Calculated properties

Ba4TiP4 (space group P42/nmc) by r2SCAN+rVV10 => mean atomic volume 31.8 Å³ per atom [observed: Ba4TiP4 (P-43n): volume = 31.70 Å³/atom (diffraction)]
YSc3Se6 (space group P2_1/m), manganese-on-scandium substitution, atomic position 2e: 0.71, 0.25, 0.98 by HSE06 hybrid DFT => (0/+) donor level above the valence band 0.00 eV, (0/+) donor level below the conduction band 1.17 eV, (-/0) acceptor level above the valence band 0.32 eV, (-/0) acceptor level below the conduction band 0.85 eV
CuSb (space group P6_3/mmc) by r2SCAN meta-GGA => mean atomic volume 19.3 Å³ per atom
MgCdGe2As4 (space group I-4), vanadium-on-magnesium substitution by r2SCAN+rVV10 with HSE06 band edges (remark: further charges may be stable) => zero-phonon transition energy for hole capture by the q = 0 defect 0.61 eV, E_rel (h⁺ capture at q = 0) 0.19 eV, mean phonon energy ħω for hole capture at q = 0 19 meV, lower bound on the Huang–Rhys factor S for hole capture in charge state 0 10.2, ΔEb (classical, nonradiative hole capture, q = 0) 0.23 eV, PL peak position for radiative hole capture by the 0 charge state 0.42 eV
C12H17NO7 (space group C2) by r2SCAN+rVV10 shifted to the HSE06 gap => long-wavelength refractive index 1.55, high-frequency relative permittivity 2.41, refractive index at a wavelength of 589 nm 1.56, birefringence in the long-wavelength limit 0.056, birefringence at 589 nm 0.059, Abbe no. 71
PbAlF7 (space group Imma) by r2SCAN meta-GGA => K0 31 GPa
Sc2S3 (space group P-1), Sm on Sc's site, site 2i at 0.33 0.75 0.75, in the growth that favours it most by r2SCAN with HSE06 band edges => defect formation energy at mid-gap 0.55 eV
Hg2SiSe4 (space group I4_1/a) by r2SCAN meta-GGA => λ (r2SCAN, 0.1 holes/atom) 0.92, Allen–Dynes log-average phonon frequency (0.1 holes/atom, r2SCAN) 4.7 meV, r2SCAN superconducting transition temperature from anisotropic theory with 0.1 holes per atom 3.5 K, r2SCAN superconducting transition temperature at a doping of 0.1 holes per atom 3.0 K
barium dititanate (space group C2), neutral oxygen-site vacancy, O-rich chemical potential, lattice site 4c, frac. coords. [0.04, 0.02, 0.71] by r2SCAN meta-GGA => unrelaxed E_form 6.06 eV
Ta2PtSe7 (space group C2/m), holes by HSE06 + SOC => maximum S²σ/τ at 300 K 0.66 ×10¹⁰ W/(m K² s), maximum S²σ/τ at 600 K 3.0 ×10¹⁰ W/(m K² s), maximum S²σ/τ at 900 K 5.6 ×10¹⁰ W/(m K² s)
PbAs2O6 (space group P6_3/mcm) by G0W0 with spin-orbit coupling => calculated bandgap energy 4.65 eV
SnSiSe3 (space group P-31m) by r2SCAN+rVV10 => real relative permittivity (n² − k²) at 633 nm 11, ε″(633 nm) 4.9
KY4Bi2Te3 (space group R-3m), spin-orbit: if heavy by Ziman's formula (on r2SCAN's electron-phonon coupling, with PBEsol's spin-orbit correction) => phonon-limited TCR at 300 K (r2SCAN, including any SOC correction) 0.348 % per K
Sr2ZnBiSb (space group Cmc2_1) by r2SCAN+rVV10 => E_above_hull 24 meV/atom, cohesion energy 3.10 eV per atom, mass per unit volume 5.82 g cm⁻³, E_form (SOC) -0.906 eV per atom
Ti2GaC MAX phase (space group P63/mmc) by r2SCAN meta-GGA => mass per unit volume 5.41 g cm⁻³, signed distance to the hull of all other phases (positive above) -18 meV/atom, cohesion energy 5.81 eV per atom, density of states at the Fermi level 0.31 per eV per atom
Sr4Mg3 (space group I4/mmm) by r2SCAN meta-GGA => magnetic moment per atom 0.00 μ_B/atom